DFT results

The (310) surface of SnAu2Sc2 in P4/mbm was studied in r2SCAN, where its work function Φ equals 4.1 eV.

Si-Ta-O-N glass (cation ratio Si:Ta = 65:35, N/(N+O) = 0.11) was studied in HSE06 (remark: a learned potential made the glass), where its computed bandgap with tail states equals 3.859 eV.

Within r2SCAN, ScRbO2 in P6_3/mmc (at 600 K) is found to have a lattice thermal conductivity along the a axis of 4.7 W/(m·K), a b-axis lattice thermal conductivity of 4.7 W/(m·K) and a lattice part of the thermal conductivity along c of 3.4 W/(m·K).

Within r²SCAN+SOC, Cu2CaO4 in I4_1/a (remark: The undoped crystal's own electrons and holes change the coefficient by 10 μV/K or more up to 10¹⁸ per cm³ at 600 K and up to 10¹⁹ at 900 K, and the second set's often at heavier doping and lower temperature too. Those values, of which some even have their sign reversed, hang on the gap, and on giving electrons and holes the same relaxation time. r2SCAN usually makes a gap too narrow; The holes are so heavy that they may hop rather than move in bands, which the calculation assumes) is found to have a carrier concentration n = p in the undoped material at 600 K of 1e+17 cm^-3 and a carrier concentration n = p in the undoped material at 900 K of 4e+18 cm^-3.

CaK2Cl4 in C2/m was studied in r2SCAN, where its lowest Γ-point phonon frequency excluding acoustic modes (imaginary reported as negative) equals 70.47 cm^-1, its mean high-frequency relative permittivity equals 2.468 and its mean long-wavelength refractive index equals 1.571.

The Fe(Ge) defect in SnGeS3 in P2_1/c (in the growth that favours it most) was studied in r²SCAN+rVV10 with HSE06 band edges (remark: further charges may be stable), where its charge-state -1 formation energy (EF at the VB maximum) equals 1.36 eV and its charge-state -2 formation energy (EF at the VB maximum) equals 2.49 eV.

Within r2SCAN, Al2CoY in Cmcm is found to have a superconducting pairing gap of 0.10 meV, a London length λL of 64 nm, a superconducting coherence length of 480 nm, an electronic heat capacity coefficient renormalised by electron-phonon coupling of 10 mJ/(K² mol of formula units), a total DOS at the Fermi level (both spins) of 0.75 per eV per atom and an ωp of 3.7 eV.

Within r²SCAN+rVV10, amorphous Zr50Bi28Ti22 oxide (remark: a learned potential made the glass) is found to have a mass density of 6.16 g/cm^3.

Na2RbTeH in P4/mmm was studied in MACE-MPA-0 (machine-learned potential), where its B0 equals 24 GPa.

Within r²SCAN+rVV10 shifted to the HSE06 gap, C20H13Br2P in P-1 is found to have a refractive index approximately perpendicular to (001) at a wavelength of 589 nm of 1.84, a refractive index n at 16° from [100] (λ = 589 nm) of 1.93 and a n (λ = 589 nm, E at 7° to b) of 2.12.

Within r2SCAN, Nb2NiRuSn2 in I-42d is found to have a Fröhlich α (electrons) of 0.225, a polaron binding energy E_pol (electron) of 7.6 meV, an effective mass of the electron polaron of 0.77 m_e, a Frohlich coupling strength for holes of 0.176, a h⁺ polaron binding energy of 6.0 meV and a m* (hole polaron) of 0.49 m_e.

Within r²SCAN+rVV10, ThGeO4 in I41/a is found to have a (001) surface energy (lowest-energy termination) of 1.293 J m-2.

Within r²SCAN+rVV10 with HSE06 band edges, AlF3 (10-11) [R-3c] on top of Ga2O3 (0001) [R-3c] is found to have a valence band lineup (AlF3 measured from Ga2O3) of -2.50 eV and a conduction band lineup (AlF3 measured from Ga2O3) of 3.61 eV.

Within r2SCAN, alpha-cristobalite SiO2 in P41212 is found to have a shear modulus of elasticity of 43 GPa and an elastic modulus of 65 GPa. In experiments on it, the shear modulus is 39.1 GPa (single crystal, Brillouin scattering) and the Young's modulus is 65.17 GPa (α-cristobalite, 298 K, isotropic aggregate average from single-crystal elastic constants).

Within r2SCAN, Al on Si's site next to Ga on Si's site in diamond cubic Si in Fd-3m is found to have a transition level ε(0/−) measured from the VBM of 0.23 eV and a transition level ε(−/2−) measured from the VBM of 0.72 eV.

Within r²SCAN+rVV10 and r²SCAN, PbO in Aem2 is found to have a Fröhlich α (electrons) of 1.58, a polaron binding energy E_pol (electron) of 58 meV, an effective mass of the electron polaron of 0.41 m_e, a Frohlich coupling strength for holes of 3.68, a h⁺ polaron binding energy of 144 meV and a m* (hole polaron) of 4.3 m_e.

Within r2SCAN, potassium strontium orthophosphate in Pnma is found to have a B0 of 70 GPa. In the lab, it shows a bulk modulus of 60 GPa (orthorhombic, high-pressure powder XRD).

Within phonons alone in PBEsol, at 300 K, Mg3GaN in Pm-3m is found to have an electron mean free path λ (300 K) of 11.7 nm.

Y2ScInS6 in R3 was studied in r2SCAN, where its phonon cutoff frequency equals 363 cm^-1, its highest LO phonon frequency at Γ equals 363 cm^-1, its mean phonon frequency equals 194 cm^-1, its Debye temperature ΘD based on the mean phonon frequency ⟨ω⟩ equals 373 K, its widest gap in the phonon density of states equals 0 cm^-1 and its zero-point vibrational energy (ZPVE) equals 36.1 meV atom⁻¹.

Ti2In2O7 in Fd-3m was studied in G0W0@r²SCAN (with r²SCAN's spin-orbit coupling added), where its computed minimum direct band gap (G0W0+SOC) equals 2.25 eV and its computed ΔEg (direct minus fundamental, SOC-corrected G0W0) equals 0.20 eV.

Within DD-PBE0, MoWSnS6 in Cm (+2% uniaxial strain along [010], other dimensions held) is found to have a computed band-gap energy of 0.6 eV.

The (001) surface of Fe2GeO5 in P-1 (top layer 2 O, then Fe and O, from the bulk band edges) was studied in HSE06, where its surface electron affinity (EA) equals 4.9 eV.

Within r²SCAN+rVV10, the (01-18) surface of SnPb3Te4 in R-3m is found to have a specific surface energy of 0.3 J m-2.

Within r2SCAN, Cu2Ni3Y in P6/mmm (+1.5% biaxial strain in the (0001) plane) is found to have a lowest Γ-point phonon frequency excluding acoustic modes (imaginary reported as negative) of 63.64 cm^-1.